Simulation summary

* BiTeBr (P3m1): r2SCAN+rVV10 mean electron effective mass 0.23 electron masses [measured: electron mass 0.16 m_e (in the basal plane, Shubnikov-de Haas oscillations)]
* Ra(OH)At·4H$_2$O (P$\bar{1}$): r2SCAN+rVV10 energy above hull 0.0 meV/atom, density 4.27 g/cm³, formation energy with spin-orbit coupling -1.281 eV/atom
* Sc4TaN5 (I4/m), double counting: following, bands: r2scan, kelvin: 600: r2SCAN+DMFT at 600 K, paramagnetic paramagnet's gap by DMFT 0.0 eV, mass enhancement by DMFT 1.03, electronic heat capacity coefficient γ by DMFT, per formula unit 4.9 mJ/(mol K²), lasting local moment by DMFT 0.07 μB, instantaneous local moment by DMFT 1.497 μB
* Al$_8$Ta$_6$O$_{27}$F (P1): r2SCAN magnetisation 0.027 T
* InNbO4 (C2/m), Nb vacancy: HSE06 transition level above valence band (-2/-3) 3.08 eV, transition level below conduction band (-2/-3) 1.98 eV, transition level above valence band (-3/-5) 3.17 eV, transition level below conduction band (-3/-5) 1.88 eV
* Bi2Te3O10 (C2/c), -0.75% biaxial strain in the (001) plane: MACE-MPA-0 (machine-learned potential) (remark: doubtful: it relaxed to a cell whose proportions differ from the given one's by over 8%) volume 17.4 Å³ per atom
* magnesium palladium silicide (Mg$_8$PdSi$_2$) (C2/m): r2SCAN absorption of a small sphere in water (400 to 700 nm) 10 μm²/μm³, absorption of a small sphere in water (700 to 1350 nm) 3.8 μm²/μm³
* intermetallic Hf$_2$ZrAu$_6$ (C2/m): r2SCAN quadrupole coupling size (Zr) 7.94 MHz, highest NQR line (Zr) 2.33 MHz